Within r²SCAN+U, NaTl2CuF8 [P-1] is found to have a formation enthalpy of -2.10 eV atom⁻¹. HInO2 [R3m] was studied in HSE, where its computed bandgap energy equals 3.86 eV. Measurements on HInO2 (Pmn21) find an optical gap of 3.7 eV (at an unstated temperature, by diffuse reflectance, on a powder). Ta5Mo4Fe [P4/mmm] was studied in r²SCAN, where its bulk modulus B equals 232 GPa. AuTlBr4 [C2/m] was studied in HSE, where its computed bandgap energy equals 1.51 eV. Interstitial Ru (Ru(i)) in trigonal YOF was studied in r²SCAN with HSE06 band edges, where its unpaired-electron count n_unp at a net charge of +4 equals 0.00, its unpaired-electron count n_unp at a net charge of +3 equals 1, its unpaired-electron count n_unp at a net charge of +2 equals 0.00, its unpaired-electron count n_unp at a net charge of +1 equals 1, its unpaired-electron count n_unp at a net charge of 0 equals 2 and its unpaired-electron count n_unp at a net charge of -1 equals 1. Ti3Pt2Si [P4/mmm] was studied in HSE, where its computed bandgap energy equals 0.00 eV. Within r²SCAN+SOC, KIrZnH6 [P312] is found to have a hole-band spin splitting of 140 meV, a k-linear spin-splitting coefficient of the valence band of 0.48 eV Å and a spin-splitting energy ΔE (CB) of 79 meV. Within r²SCAN, Nb4Mo3Ru [Pmmm] is found to have a resistivity temperature coefficient α at 300 K of 0.38 % per K, a 77 K resistivity of 1.0 μΩ·cm, a resistivity of a 8 nm nanowire along the most favorable of the three axes at 300 K of 19 μΩ·cm, a current-weighted electron mean free path at 300 K of 13 nm, a τ_Drude (300 K) of 16 fs and a Wiedemann–Franz estimate of κe at T = 300 K of 84 W/m-K. Mn2FePd5 [I4/mmm] was studied in r²SCAN, where its lightness in the CIE L*a*b* color space equals 82, its redness (a*) equals -1, its b* equals 1 and its C* value in CIELAB color space equals 1. S on P's site in BeP2 [C2/c] (site 8f at 0.17 0.06 0.92) was studied in HSE (remark: further charges may be stable), where its E(+/0) - E_VBM equals 0.99 eV and its E_CBM - E(+/0) equals 0.56 eV. A substitutional Gd impurity at the Ag site (Gd(Ag)) in K3Ag3As2 [R-3m] was studied in HSE (remark: 4f levels left out), where its E(2+/+) - E_VBM equals 0.28 eV, its E_CBM - E(2+/+) equals 1.36 eV, its E(+/0) - E_VBM equals 1.05 eV and its E_CBM - E(+/0) equals 0.59 eV. Within HSE, HfZrMoRh [P4mm] is found to have a computed bandgap energy of 0.00 eV. Within r²SCAN, La2CdPtO6 [R-3] (under uniaxial strain of -1.2% in the [1-100] direction) is found to have a volume of 13.7 Å³ per atom. Pb3Fe2F12 [P-1] was studied in r²SCAN+U, where its electron density-of-states effective mass equals 23 m_0, its conduction-band effective DOS at 300 K equals 2.8e+21 cm^-3, its energy separation to the next conduction band of the same spin equals 0.00 eV, its energy offset to the CBM of the other spin channel equals 0.03 eV, its effective mass of holes equals 8.0 m_0 and its hole density-of-states effective mass equals 7.6 m_0. Within r²SCAN+rVV10, Cs3CeAc3Se8 [R-3m] is found to have a volume of 39.6 Å³ per atom. La2ZnO4 [C2/m] was studied in HSE, where its computed bandgap energy equals 4.63 eV. Sr6In5 [Immm] was studied in r²SCAN, where its 5s-projected electron count per In site in the occupied bands equals 1.7, its occupied In 5s band center relative to the Fermi level equals -5.14 eV, its 5p-projected electron count per In site in the occupied bands equals 2.8 and its occupied In 5p band center relative to the Fermi level equals -1.17 eV. Within r²SCAN+U+rVV10 and HSE06, Tl2MnF5·H2O [Cmcm] is found to have a high-frequency dielectric constant ε∞ of 2.95, an ionic dielectric constant of 10.0, a real part of the refractive index of 1.72, an optical anisotropy Δn of 0.056, a sub-bandgap reflectance of 0.070 and an optical polarizability of 14.2 Å³ per formula unit. Within r²SCAN+rVV10, amorphous Al46Si38Hf16 oxide (remark: a learned potential made the glass) is found to have a glass-limit thermal conductivity at 300 K from Cahill's formula of 1.1 W/m-K, a glass-limit thermal conductivity from Cahill's formula for T ≫ ΘD of 1.3 W/m-K, a longitudinal sound velocity of 5.77 km s⁻¹ and a transverse sound velocity vt of 3.28 km s⁻¹. CoN [F-43m] (at 6 GPa) was studied in vdW-DF, where its density of electronic states g(E) within roughly 0.2 eV on either side of the Fermi level equals 0.761 states/eV per atom and its avg. Fermi velocity vF equals 4.819 10⁵ m/s. The (11-1) face of Ba5Nb2O9(O2) [C2/c] was studied in r²SCAN, where its surface energy per unit area equals 0.84 J/m2. Within r²SCAN+SOC, RhPt3 [Pm-3m] is found to have a net spin magnetization of 0.38 T. Within r²SCAN, AcPtGeO6 [P312] is found to have a computed Eg^SOC of 0.00 eV. Within r²SCAN, HfNbMnFe [P4mm] is found to have a plasma frequency ωp of 3.57 eV, a Fermi-surface rms average of vF of 5.38 ×10⁵ m/s, a λ × ρ0 of 21.3 ×10⁻¹⁶ Ω m², a lowest Drude plasma frequency of 2.96 eV, a Drude plasma energy (maximum over directions) of 3.84 eV and a ρ × λ (best axis) of 18.4 ×10⁻¹⁶ Ω m².